First-principles data

Crystal  Space group  Case  Theory  Remark  Result  expt.
FrK2TaTe4  I-42m  -  r2SCAN+rVV10  -  distance to the convex hull 15 meV per atom; density 4.94 g cm⁻³; formation energy with SOC -0.920 eV atom⁻¹  -
Im-3m Ta(110) on R-3 CaSnO3(10-14)  -  -  r2SCAN+rVV10  -  minimum distance across the interface d<sub>min</sub> 1.99 Å; interface dipole barrier 1.08 eV  -
CdInICl<sub>2</sub>  P2<sub>1</sub>/m  -  r2SCAN+rVV10  -  energy separation ΔE to the next valence band 0.02 eV  -
C<sub>7</sub>H<sub>10</sub>O<sub>5</sub>  P1  P = 3 GPa  HSE06+BSE  -  lowest direct exciton binding energy 3.357 eV; lowest optically allowed excitonic transition energy 5.018 eV; n(589 nm) with excitonic effects 1.736  -
chalcopyrite ZnGeP2  I-42d  -  PBE0  -  calculated band gap E<sub>g</sub> 2.62 eV  band gap = 2.05 eV (experimental pseudodirect gap quoted from Landolt-Börnstein)
MgHgTe<sub>2</sub>  Pmn2<sub>1</sub>  Hg-site Ag (AgHg), sublattice concentration 1/8  LDA  doubtful: it includes the strain energy of another functional's geometry  substitution energy E<sub>sub</sub> 0.76 eV  -
Ca<sub>3</sub>LaAsSe<sub>3</sub>  I-43m  neutral Se vacancy (VSe)  r2SCAN+rVV10  -  net magnetic moment of the vacancy supercell relative to the pristine supercell 0.98 μB  -
Zn<sub>2</sub>Ge<sub>2</sub>As<sub>3</sub>P  C2  Ge-site Sb (SbGe), at the defect's most favorable μ limit  r2SCAN with HSE06 band edges  -  E<sub>form</sub> (E<sub>F</sub> at midgap) 1.00 eV  -